## rhombohedral TeSe$_2$ in R$\bar{3}$m, rhombohedral, ε = +1.5% along [1$\bar{1}$00], all other strain components zero
optPBE-vdW results
remark: doubtful: the gap is so narrow that the bands may be crossed or inverted
calculated energy band gap: 0.02 eV

## monoclinic MnScLi$_2$S$_4$ in P2/m, monoclinic, Cd$_{\mathrm{Sc}}$, 1/4 substitution
vdW-DF-cx results
density of electronic states g(E) within roughly 0.4 eV on either side of the Fermi level: 0.219 states/eV per atom
spin polarization near the Fermi level: 82.67 %
total magnetization of the cell: 14.98 μB
maximum site-projected spin moment: 3.514 μB

## BaCu2Se2 in I41/amd
HSE06 results
calculated minimum direct band gap: 2.672 eV
experiment: BaCu2Se2 (Pnma): band gap = 1.8 eV (powder, 295 K, diffuse reflectance)

## monoclinic GePO₃F in No. 14
r2SCAN+rVV10 results
principal component of the electric field gradient at the germanium site: -17.0 ×10²¹ V/m²
(V$_{xx}$ − V$_{yy}$)/V$_{zz}$ at the Ge site: 0.18
Ge quadrupolar coupling magnitude: 80.4 MHz
highest-frequency Ge NQR line: 13.4 MHz
principal component of the electric field gradient at the phosphorus site: 5.61 ×10²¹ V/m²
(V$_{xx}$ − V$_{yy}$)/V$_{zz}$ at the P site: 0.08

## rhombohedral SnFe$_8$Zr$_3$ in R3m, rhombohedral
r2SCAN results
Zr spin moment magnitude (with SOC): 0.70 μB
Fe spin moment magnitude (with SOC): 2.56 μB
total spin moment M$_{spin}$ with spin–orbit coupling (SOC): 15.99 μB per formula unit

## anatase TiO$_2$ in I4$_1$/amd, tetragonal, O$_{\mathrm{i}}$
r2SCAN with HSE06 band edges results
remark: further charges may be stable
ε(2-/0) − E$_v$: 2.71 eV
E$_c$ − ε(2-/0): 0.92 eV

## triclinic V$_2$O$_6$H$_3$ in P$\bar{1}$, triclinic
r2SCAN+U results
energy above the hull (EAH): 46 meV atom⁻¹
density: 3.04 g cm⁻³

## tetragonal Bi$_2$CmO$_4$Cl in P4/mmm, tetragonal
r2SCAN results
net magnetisation: 0.00 μB per formula unit

## CaB4 in P4/mbm
r2SCAN results
bulk modulus B$_0$: 149 GPa

## YCoTiI7 in P-1
r2SCAN+U+rVV10 results
mean atomic volume: 36.3 Å³ per atom

## rhombohedral MnBiSe$_2$ in R$\bar{3}$m, rhombohedral
r2SCAN+rVV10 results
bulk modulus B$_0$: 61 GPa

## Sr7SnN6 in Pbcn
r2SCAN results
average QTAIM atomic volume of Sr: 19.1 Å³
average QTAIM atomic volume of Sn: 15.1 Å³
average QTAIM atomic volume of N: 21.1 Å³